Computed values

Calculations on O₈SnV₃ in P2 with HSEsol yield a maximum spin magnetic moment on a single atom of 1.048 μ_B. Calculations on ClEuF (100) in P4/nmm (10.1-Å-thick slab) with PBEsol yield a maximum spin magnetic moment on a single atom of 6.802 μ_B. With HSE06, we obtain for Ba₃CaCo₂O₈ in P-3m1 (remark: not the ground state) a maximum spin magnetic moment on a single atom of 3.179 μ_B. Calculations on TiZrVS6 in P3m1 (on the lattice of HfZrVS6) with rev-vdW-DF2 yield a maximum spin magnetic moment on a single atom of 1.137 μ_B. Calculations on kagome-staircase nickel orthovanadate with rMS-RPBEl yield a maximum spin magnetic moment on a single atom of 1.604 μ_B. Measurements on Ni3V2O8 (Cmce) find an ordered moment of 2.28 μB (single crystal, for Ni, 0.1 K, single-crystal neutron diffraction). With r²SCAN, we obtain for CrKO₆Os in P312 a maximum spin magnetic moment on a single atom of 2.378 μ_B. Calculations on Ag₂Mn₂NiO₆ in R3 (pressurized to 2 GPa) with r²SCAN yield a maximum spin magnetic moment on a single atom of 2.840 μ_B.